Crystal & Space group & Theory & Remark & B0 [GPa] & expt. \\
\hline
Zn3Ga2Te6 & C2, monoclinic & r2SCAN+rVV10 & - & 41 & - \\
CaAl2Si2 & P-3m1, trigonal & DFT-r2SCAN & - & 67 & - \\
WMoTe3Se & P3m1, trigonal & r2SCAN+rVV10 & - & 43 & - \\
Ni4RhTaO8 & Immm, orthorhombic & r2SCAN+U & - & 136 & - \\
Ba2RuRhSi2 & P-4m2 & DFT-r2SCAN & doubtful: it relaxed to a cell whose proportions differ from the given one's by over 8% & 28 & - \\
calcium magnesium disilicate diopside & - & DFT-HSE06 & - & 108 & bulk modulus 113 GPa (diopside) \\
Gd4MgMnCr2O12 & P-1, triclinic & r2SCAN+U & - & 187 & - \\
Tb(OH)2Cl & P2_1/m, monoclinic & DFT-r2SCAN & - & 51 & - \\
ScZr2N3 & P4/nmm, tetragonal & DFT-r2SCAN & - & 248 & - \\
Hf2GaC & P6_3/mmc, hexagonal & DFT-r2SCAN & - & 150 & - \\
Ag6Ge2O7 & P2_1, monoclinic & DFT-r2SCAN & - & 68 & - \\
LaPtO4 & P-1, triclinic & DFT-r2SCAN & - & 96 & - \\
EuCoGe3 & I4mm, tetragonal & DFT-r2SCAN & - & 95 & bulk modulus 75.6 GPa (BaNiSn3-type tetragonal, 300 K, synchrotron powder XRD) \\
NiMn2Se4 & C2/m, monoclinic & DFT-r2SCAN & - & 66 & - \\
W2Ir3B5 & Imm2, orthorhombic & DFT-r2SCAN & - & 324 & - \\
Rb2SnBr2I2 & I4/mmm, tetragonal & DFT-r2SCAN & - & 15 & - \\
C10H5F4MnO2 & P-1 & r2SCAN+rVV10 & - & 13 & - \\
Cs2MgTiTe4 & I-42m & DFT-PBEsol & - & 18 & - \\
La2Ni2Ir & Immm & DFT-r2SCAN & - & 100 & - \\
Zr2Zn2Ag2InAl & P-4m2, tetragonal & DFT-PBEsol & - & 114 & - \\
TaPd2Pt4 & C2/m, monoclinic & DFT-r2SCAN & - & 252 & - \\
Nb2Fe3Co & P6_3/mmc, hexagonal & DFT-r2SCAN & - & 159 & - \\
Ba6La2Ga4O15 & Cc & DFT-r2SCAN & - & 90 & - \\
Sr6In2Ga & Fmmm, orthorhombic & DFT-r2SCAN & - & 20 & - \\